compound & space group & lab value & method & theoretical band gap [eV] \\
\hline
HgIBr & #36 & HgIBr (alloy, Cmc21): band gap = 2.7 eV (approximate absorption edge from UV-vis diffuse reflectance) & HSE06 hybrid DFT & 2.90 \\